r²SCAN+rVV10 gives NbSSe3Tl3 (R3m, #160) an average volume per atom of 30 Å3/atom.
When TiTe2 (P-3m1) is measured, the volume is 26.76 Å³/atom (diffraction). r²SCAN+rVV10 gives titanium(IV) telluride (TiTe2) (I4/mmm, #139) an average volume per atom of 25 Å3/atom.
Experimentally, AlCl3 (C2/m) has a volume of 22.09 Å³/atom (diffraction). GGA-PBE predicts that aluminium trichloride (AlCl3) (C2/m, #12) has an average volume per atom of 27 Å3/atom.
As measured, C5H6N4O5 (P21/c) has a volume of 9.75 Å³/atom (296 K, diffraction). r²SCAN+rVV10 gives C5H6N4O5 (P21/c, #14) an average volume per atom of 9 Å3/atom.
r²SCAN gives Bi3GeRh4Sr2 (P-4m2, #115) an average volume per atom of 23 Å3/atom.
r²SCAN gives VRhP (P-62m) an average volume per atom of 13 Å3/atom.
HSE gives Al6WO12 (R-3) an average volume per atom of 9 Å3/atom.
MACE-MPA-0 (machine-learned potential) gives AlAs3Ga4Sb2 (Imm2, #44) (at 2 GPa) an average volume per atom of 25 Å3/atom.
r²SCAN predicts that Ca3IrO5 (Amm2, #38) has an average volume per atom of 13 Å3/atom.
r²SCAN predicts that F6HK3Zn2 (I4/mmm, #139) has an average volume per atom of 14 Å3/atom.
vdW-DF-cx predicts that CsGaH4 (F-43m) has an average volume per atom of 20 Å3/atom.
r²SCAN+rVV10 gives Al3N6Sc2Y (P-3m1, #164) an average volume per atom of 10 Å3/atom.
r²SCAN predicts that AlCu3GaHf2Ni (P3m1, #156) (1 + 1 superlattice) has an average volume per atom of 15 Å3/atom.
HSE predicts that CdCuMgPbTe4 (P2/m, #10) has an average volume per atom of 29 Å3/atom.
r²SCAN gives AlCdCuS3 (Cm, #8) an average volume per atom of 20 Å3/atom.
Experiment gives unstrained Cs2AgBiCl6 (Fm-3m) a volume of 31.43 Å³/atom (293 K, diffraction). r²SCAN+D3(BJ)-ATM predicts that elpasolite caesium silver bismuth chloride (-0.8% biaxial strain in the (001) plane) has an average volume per atom of 31 Å3/atom.
Stillinger-Weber (force field) predicts that CdHgSe3Zn (P3m1, #156) has an average volume per atom of 26 Å3/atom.
GGA-PBEsol predicts that NiPdSi2 (P4mm, #99) has an average volume per atom of 13 Å3/atom.
r²SCAN predicts that Na3MnNp2N6 (C2/m) has an average volume per atom of 13 Å3/atom.
r²SCAN+D3(BJ) gives AlGaTe2 (Cm, #8) (-3% biaxial strain in the (001) plane) an average volume per atom of 30 Å3/atom.
mBEEF predicts that RbAgHgTe2 (I-4m2) has an average volume per atom of 33 Å3/atom.
vdW-DF3-opt2 gives MoNb8 (I4/mmm, #139) an average volume per atom of 17 Å3/atom.
Measurements on BaMgSi (P4/nmm) find a volume of 27.88 Å³/atom (diffraction). r²SCAN gives BaMgSi (P4/nmm) an average volume per atom of 28 Å3/atom.
r²SCAN+U+rVV10 gives Br8CsFe2Li (C2/m, #12) an average volume per atom of 33 Å3/atom.
r²SCAN predicts that CaAg2O4 (Pbcm) has an average volume per atom of 13 Å3/atom.
r²SCAN predicts that NaGaCr2O8 (C2/m) has an average volume per atom of 13 Å3/atom.
HSE predicts that Li2CdGeSe2Te2 (C2) has an average volume per atom of 28 Å3/atom.
r²SCAN predicts that N3Ta2W (Amm2, #38) has an average volume per atom of 11 Å3/atom.
HSE gives Al3AsGaP2Sb (Pmm2, #25) an average volume per atom of 23 Å3/atom.
When ZrMo2 (Fd-3m) is measured, the volume is 18.20 Å³/atom (diffraction). RPBE predicts that C15 ZrMo2 (Fd-3m) has an average volume per atom of 19 Å3/atom.
HSE06+D3 gives PoS23Sn12 (R3, #146) an average volume per atom of 22 Å3/atom.
PET-MAD-S 1.6+D3(BJ) (machine-learned potential) predicts that CdN2Si (I-42d, #122) (+1.2% biaxial strain in the (001) plane) has an average volume per atom of 12 Å3/atom.